First-principles data

SrCaSc4O8 (space group F-43m), +2.25% biaxial strain in the (110) plane, other dimensions held; PBEsol; wavenumber of the lowest-lying optical phonon at the Brillouin zone centre (negative if imaginary): 147.8 cm⁻¹
tetragonal La2HfN2S2 (space group I4/mmm); MACE-MPA-0 (machine-learned potential); wavenumber of the lowest-lying optical phonon at the Brillouin zone centre (negative if imaginary): 73.47 cm⁻¹
fergusonite lutetium orthoniobate, +1% (001) biaxial strain; r2SCAN; wavenumber of the lowest-lying optical phonon at the Brillouin zone centre (negative if imaginary): 108.8 cm⁻¹
AlN (space group R3m), at 7.5 GPa; r2SCAN; wavenumber of the lowest-lying optical phonon at the Brillouin zone centre (negative if imaginary): 144.8 cm⁻¹; average lattice thermal conductivity at 300 K: 273.8 W/(m K); κ_L perpendicular to c at 300 K: 301.0 W/(m K); average κ_L at 300 K (isotopically pure): 274.2 W/(m K) [expt.: AlN (P63mc) at ambient pressure: thermal conductivity = 170 W/(m K) (packaging ceramic); AlN (phase not stated) at ambient pressure: thermal conductivity = 254 W/(m K) (ceramic, 293 K, sintered 24 h at 1900 C with Y2O3, grain boundary phase eliminated, 0.04 wt% O, laser flash)]
Cu3Au-type MnNi3, uniaxially strained by -2% along [001]; PET-OMat-S (machine-learned potential); wavenumber of the lowest-lying optical phonon at the Brillouin zone centre (negative if imaginary): 204.2 cm⁻¹
monoclinic BeZn3Se4 (space group Pm), +1.6% (010) biaxial strain; PBEsol; wavenumber of the lowest-lying optical phonon at the Brillouin zone centre (negative if imaginary): 55.83 cm⁻¹; mean electronic dielectric constant ε_∞: 6.965; polarization-averaged long-wavelength refractive index: 2.639
Sc2HfCu (space group P4/mmm), +0.5% uniaxial strain along [001]; PBEsol; wavenumber of the lowest-lying optical phonon at the Brillouin zone centre (negative if imaginary): 105.4 cm⁻¹
trigonal ordered Cd0.75Hg0.25S0.25Te0.75 (space group P3m1), uniaxial ε_[11-20] = -1.5%, ε_⊥ = 0; r2SCAN; wavenumber of the lowest-lying optical phonon at the Brillouin zone centre (negative if imaginary): 17.86 cm⁻¹
orthorhombic Sr2IrRhIn4 (space group Amm2); PET-OMat-S (machine-learned potential); wavenumber of the lowest-lying optical phonon at the Brillouin zone centre (negative if imaginary): 64.90 cm⁻¹
rhombohedral Cu3Pt (space group R-3m), in the Cu3Ni lattice; PBEsol; wavenumber of the lowest-lying optical phonon at the Brillouin zone centre (negative if imaginary): -41.14 cm⁻¹
defect chalcopyrite CdAl2Te4; r2SCAN; wavenumber of the lowest-lying optical phonon at the Brillouin zone centre (negative if imaginary): 52.98 cm⁻¹; average lattice thermal conductivity at 300 K: 3.754 W/(m K); κ_L perpendicular to c at 300 K: 3.602 W/(m K); lattice thermal conductivity in the c direction at 300 K: 4.058 W/(m K); average κ_L at 300 K (isotopically pure): 3.821 W/(m K)
tetragonal Ti3Pd2 (space group I4/mmm); PET-MAD-S 1.6 (machine-learned potential); wavenumber of the lowest-lying optical phonon at the Brillouin zone centre (negative if imaginary): 109.8 cm⁻¹
tetragonal CsZn4BiAs2 (space group P4/mmm), at 0.5 GPa; PBEsol; wavenumber of the lowest-lying optical phonon at the Brillouin zone centre (negative if imaginary): -37.96 cm⁻¹
monoclinic Ag6Zn (space group C2/m); r2SCAN; wavenumber of the lowest-lying optical phonon at the Brillouin zone centre (negative if imaginary): 63.69 cm⁻¹
orthorhombic SrMgLa2 (space group Pmm2); PET-OMat-S (machine-learned potential); wavenumber of the lowest-lying optical phonon at the Brillouin zone centre (negative if imaginary): 37.67 cm⁻¹
LiO2Cl (space group Cmcm); r2SCAN (remark: doubtful: two programs disagree under PBEsol); wavenumber of the lowest-lying optical phonon at the Brillouin zone centre (negative if imaginary): 53.04 cm⁻¹
monoclinic ordered AgInSe0.5S1.5 (space group C2), biaxially strained by +1.5% in the (001) plane, cell otherwise fixed; HSE06; wavenumber of the lowest-lying optical phonon at the Brillouin zone centre (negative if imaginary): 38.32 cm⁻¹
Ba2ZnSeO6 (space group Fm-3m); GAM; wavenumber of the lowest-lying optical phonon at the Brillouin zone centre (negative if imaginary): 75.83 cm⁻¹
triclinic PbAg2SiS3Se (space group P1); PET-OMAD-S (machine-learned potential); wavenumber of the lowest-lying optical phonon at the Brillouin zone centre (negative if imaginary): 25.76 cm⁻¹
orthorhombic CuBiS2 (space group Pnma), at 4.5 GPa; r2SCAN; wavenumber of the lowest-lying optical phonon at the Brillouin zone centre (negative if imaginary): 23.91 cm⁻¹; average lattice thermal conductivity at 300 K: 3.574 W/(m K); average κ_L at 300 K (isotopically pure): 3.583 W/(m K) [expt.: CuBiS2 (Pnma) at ambient pressure: thermal conductivity = 0.5 W/(m K) (300 K)]
tetragonal BaCdGa2Al (space group I-4m2); PET-MAD-S 1.6 (machine-learned potential); wavenumber of the lowest-lying optical phonon at the Brillouin zone centre (negative if imaginary): 65.34 cm⁻¹
monoclinic CsRb2Ir3S6 (space group Cm), -2% (001) biaxial strain; PET-MAD-S 1.6+D3(BJ) (machine-learned potential); wavenumber of the lowest-lying optical phonon at the Brillouin zone centre (negative if imaginary): 70.67 cm⁻¹
cubic MgHfAu2 (space group Fm-3m); SOGGA; wavenumber of the lowest-lying optical phonon at the Brillouin zone centre (negative if imaginary): 72.65 cm⁻¹
CdSiN2 (space group R-3m), on the lattice of CdCN2; PBEsol; wavenumber of the lowest-lying optical phonon at the Brillouin zone centre (negative if imaginary): -97.08 cm⁻¹